DFT results

BLYP predicts that AlCu$_{2}$Ag$_{2}$ (R3m, No. 160) (uniaxial [0001] strain of +3.6%) has a total energy per atom referenced to zero strain of 6.077 meV atom⁻¹ and a uniaxial stress (+ tensile, − compressive) of 3.160 GPa.
DFT (r2SCAN) gives Na$_{3}$O$_{4}$ (P$\bar{4}$m2, No. 115) a V/N of 12.8 Å^3/atom.
VASP (PBEsol) predicts that AlSb with Si impurities at 10^18.5 cm⁻³, grown at 525 °C under conditions corresponding to 0.2 on a scale from anion-poor (0) to anion-rich (1) has a common logarithm of the number of holes per cubic centimeter of 18.50, a solid solubility as log10(atoms/cm³) of 18.90 and a supersaturation (μ − μ$_{sat}$) of -0.123 eV.
r2SCAN+rVV10 gives Pd$_{3}$K$_{2}$Te$_{4}$ (R$\bar{3}$m, No. 166) a V/N of 31.3 Å^3/atom.
In the lab, Al2GaN3 (alloy, P63mc) shows a band gap of 4.87 eV (film, optical transmittance and reflectance). HSE06@PBE predicts that Al$_{2}$GaN$_{3}$ (I$\bar{4}$m2, No. 119) has a computed minimum direct band gap of 4.547 eV.
DFT-PBEsol gives WRu2 (I4/mmm) an ab-plane ρ × λ of 4.365 10⁻¹⁶ Ω m² and a ρλ along the c-axis of 5.921 10⁻¹⁶ Ω m².
DFT-PBEsol predicts that ordered Mg$_{0.75}$Zn$_{0.25}$O (Pmm2, No. 25) ((010) plane strained biaxially by +0.75%) has a total energy per atom referenced to zero strain of 0.862 meV atom⁻¹ and an average of the two in-plane principal stresses (tension taken as positive) of 1.820 GPa.
PET-OMAD-S (machine-learned potential) predicts that B$_{4}$AsN$_{3}$ (P$\bar{4}$3m, No. 215) has a bulk elastic modulus of 264 GPa.
DFT (r2SCAN) predicts that BeWB (I4$_{1}$md, No. 109) has a V/N of 9.2 Å^3/atom.
r2SCAN+rVV10 predicts that Cu$_{3}$Sr$_{2}$O$_{4}$Br$_{2}$ (I4/mmm, No. 139) has a computed direct gap E$_{g}$^dir of 1.21 eV.
DFT-PBEsol gives TaW$_{2}$C$_{3}$ (P$\bar{6}$m2, No. 187) an intrinsic resistivity at 300 K of 24.0 uOhm cm.
hybrid DFT (HSE06) gives the erbium scandium oxide ErSc₃O₆ (Ia3̄, No. 206) (remark: 4f levels left out) a computed direct gap E$_{g}$^dir of 5.51 eV.